Calculated properties

HSE06 hybrid DFT gives layered Li2MnO3 [C2/m] a theoretical minimum direct band gap of 4.23 eV. When it is measured, the band gap is 2.17 eV (powder, diffuse reflectance).

r2SCAN meta-GGA gives triclinic O5 Se2 Sr1 [P$\bar{1}$] (T/K = 300) a median mean free path Λ of thermal energy carriers of 19 nm, a median group velocity v$_{g}$ of the heat carriers of 2.0 km s⁻¹ and a τ$_{median}$ of heat-conducting phonons of 8.3 ps.

DFT (PBEsol) gives RbAgS [P63/mmc] (remark: doubtful: the gap is so narrow that the bands may be inverted) a harmonic average of the effective mass of holes over crystal directions of 0.130 m₀.

rVV10 gives monoclinic C$_{6}$H$_{14}$Se$_{5}$ [C2] (at a pressure of 3 GPa) a V/N of 10.8 Å^3/atom.

r2SCAN meta-GGA gives orthorhombic Dy1 In2 Ni1 [Cmcm] a width of the hyperbolic frequency range of 0.00 eV and a mean imaginary part of the interband dielectric function from 800 to 2500 nm of 29.

r2SCAN + spin-orbit coupling gives orthorhombic O3 Pt1 Sr2 [Immm] a spin splitting ΔE$_{VB}$ of 0.00 meV, a valence-band spin-splitting coefficient α of 0.00 eV Å, a conduction band spin-splitting energy of 0.00 meV and a conduction-band spin-splitting coefficient α of 0.00 eV Å.

r2SCAN meta-GGA predicts that orthorhombic Ga3 Ge1 Sc4 [Pmm2] (remark: metallic, and in good metals electrons carry most of the heat) has a ratio of bulk modulus to shear modulus of 1.54, a longitudinal wave speed c$_{L}$ of 5.78 km s⁻¹, a S-wave velocity V$_{S}$ of 3.40 km s⁻¹, an average acoustic velocity of 3.77 km s⁻¹, a Debye temperature (Θ$_{D}$) of 416 K and a lower limit of lattice thermal conductivity of 0.96 W m-1 K-1.

r2SCAN+rVV10 with HSE06 band edges predicts that $\mathrm{Se_{i}}$ in tetragonal ordered Sr$_{0.5}$Ca$_{0.5}$Se [P4/nmm] has a donor level (+/0) above E$_{v}$ of 0.34 eV and a donor ionization energy (+/0) of 2.65 eV.

r2SCAN meta-GGA predicts that the O impurity in Cu at T = 600 K has a grain boundary segregation free energy of -0.838 eV, a minimum segregation energy of -1.205 eV and a lattice volume expansion per solute atom of 11.531 Å^3.

rVV10 predicts that rhombohedral Ag2 Cl6 Zr1 [R$\bar{3}$] ((0001) in-plane biaxial strain of +2%) has a V/N of 25.3 Å^3/atom.

r2SCAN meta-GGA predicts that orthorhombic Ir2 Nb1 Ti3 [Cmmm] has a volumetric mass density of 11.19 g/cm^3, an energy relative to competing phases of 0 meV per atom, an E$_{coh}$ per atom of 6.53 eV per atom and a DOS at E$_{F}$ of 0.46 per eV per atom.

r2SCAN meta-GGA predicts that tetragonal Bi1 In1 [P4/nmm] has a total e–ph coupling constant of 0.52, a proportion of the total e-ph coupling strength λ carried by the three lowest-lying branches of 48 %, a superconducting transition temperature of 0.42 K, a superconducting Tc from anisotropic theory of 0.47 K, a Tc (McMillan) of 0.52 K and an Allen–Dynes T$_{c}$ of 0.53 K.

r2SCAN shifted to the HSE06 gap gives orthorhombic Mg1 O8 Pb2 Te1 [Cmmm] a theoretical absorption onset relative to the band gap of 0.56 eV, an energy at which direct absorption first reaches 10 per micrometre of 3.23 eV, a direct absorption coefficient at 589 nm of 1.7 per μm and a limiting efficiency of a 0.5-micrometre-thick solar cell based on the direct absorption spectrum of 15.1 %.

optB88-vdW predicts that rhombohedral Sb [R-3m] has a stiffness matrix element C33 of 36.9 GPa, a stiffness matrix element C44 of 29.1 GPa and a stiffness matrix element C66 of 33.8 GPa. In experiments on Sb (R-3m), the C33 is 45 GPa (single crystal, 295 K), the C44 is 39.3 GPa (single crystal, 295 K) and the C66 is 34.2 GPa (single crystal, ultrasonic pulse echo).

DFT (PBEsol) predicts that BaCuAl6 [P4/mmm] has a lowest zone-centre optic mode frequency (negative when imaginary) of 85.72 cm^-1, an e-ph resistivity at 300 K (I ∥ ab) of 12.25 μΩ-cm, a c-axis electron-phonon resistivity at 300 K of 33.03 μΩ-cm, a dimensionless electron–phonon coupling λ$_{el}$-ph of 0.288 and a conduction-electron mean free path at 300 K of 13.18 nm.

DFT-LDA gives tetragonal Ca1 Co1 Ni1 Si2 [I$\bar{4}$] (remark: doubtful: it includes the strain energy of another functional's geometry) a formation energy of -0.71 eV per atom.